DFT results

1. chalcopyrite ZnSnSb$_2$ (100)/γ-AgI (100) heterojunction, lattice match 2: r2SCAN+rVV10 (remark: not checked against measurements) barrier height for holes going from ZnSnSb$_2$ to AgI 1.35 eV
2. C$_7$H$_{15}$BrN$_2$O in P2$_1$, #4: r2SCAN+rVV10 energy above the convex hull 178 meV atom⁻¹, cohesive energy 4.17 eV/atom, crystal density 1.47 g/cm³
3. K1 O4 Os1 Sr1 in I4mm, #107: r2SCAN meta-GGA electron density-of-states effective mass 3.2 mₑ, effective density of states at the conduction band edge at room temperature 1.5e+20 per cm³, energy distance to the next-lowest conduction band with the same spin orientation 0.28 eV, hole effective mass 2.5 mₑ, DOS effective mass m*$_{DOS}$ (holes) 5.4 mₑ, N$_v$ at room temperature 3.1e+20 per cm³
4. Ga4 Ni3 Pt1 in R3, #146: r2SCAN meta-GGA optical dielectric constant (real part, 633 nm) 6.7, imaginary part of the relative permittivity at 633 nm 27
5. Ba3 P3 Ru1 in Cmce, #64: r2SCAN meta-GGA crystal density 4.83 g/cm³, energy relative to the most stable decomposition products 212 meV atom⁻¹, cohesive energy 4.21 eV/atom, DOS(E$_F$) 0.33 per eV per atom
6. Cr2 Mo6 Ti3 Zr1 in R3m, #160, at the lattice parameters of Hf$_3$ZrMo$_6$Cr$_2$: DFT (PBEsol) lowest zone-centre optic mode frequency (negative when imaginary) 103.1 cm⁻¹
7. perovskite LuMnO$_3$: HSE06 hybrid DFT largest absolute integrated magnetization in any Mn atomic sphere 3.32 μ_B [observed: ordered moment = 3.37 μB (for Mn, 8 K, neutron powder diffraction)]
8. V4 W1 Zr1 in F$\bar{4}$3m, #216: r2SCAN meta-GGA magnetic moment per atom 0.08 Bohr magnetons per atom
9. 4H-SiC, boron replacing silicon complexed with magnesium replacing silicon: HSE06 hybrid DFT (remark: B_Si–Mg_Si can rearrange into a lower defect) charge-state transition level (-2/-3) referenced to the VBM 2.09 eV, charge-state transition level (-2/-3) under the CBM 1.05 eV
10. SrCaIn2Al2Te8 in P422: HSE06 hybrid DFT atomic volume 34.5 Å³/atom
11. Br4 Co1 K1 in Fddd, #70: r2SCAN+U+rVV10 electric field gradient V$_{zz}$ at K -0.74 ×10²¹ V/m², electric field gradient asymmetry η at the potassium nucleus 0.76, magnitude of the K quadrupole coupling constant 1.08 MHz, highest pure quadrupole resonance frequency of potassium 0.588 MHz, electric field gradient V$_{zz}$ at Co 14.8 ×10²¹ V/m², electric field gradient asymmetry η at the cobalt nucleus 0.50
12. Ga2 La1 Pt2 in P4/nmm, #129: r2SCAN meta-GGA absorption cross section per unit volume of a small sphere in water from 400 to 700 nm 23 μm²/μm³, absorption cross section per unit volume of a small sphere in water from 700 to 1350 nm 6.0 μm²/μm³
13. In1 Mg1 Y2 in Fm$\bar{3}$m, #225: r2SCAN meta-GGA n(Y 4d) per atom summed over filled states 2.3, band center ε_4d − E$_F$ of occupied Y states -1.51 eV, n(In 5s) per atom summed over filled states 1.2, band center ε_5s − E$_F$ of occupied In states -5.88 eV, n(In 5p) per atom summed over filled states 2.8, band center ε_5p − E$_F$ of occupied In states -1.96 eV
14. Ba2 Lu2 O5 in P4/mmm, #123, pressurized to 20 GPa: DFT (PBEsol) atomic volume 14.5 Å³/atom
15. Ca1 N6 in Fddd, #70: r2SCAN meta-GGA energy above the convex hull 86 meV atom⁻¹, cohesive energy 4.60 eV/atom, crystal density 2.24 g/cm³ [observed: density = 2.2 g/cm³]
16. Ni1 Ti4 Zn5 in P4/mmm, #123: r2SCAN meta-GGA electric field gradient V$_{zz}$ at Ni 1.81 ×10²¹ V/m², electric field gradient asymmetry η at the nickel nucleus 0.00, magnitude of the Ni quadrupole coupling constant 7.07 MHz, highest pure quadrupole resonance frequency of nickel 3.54 MHz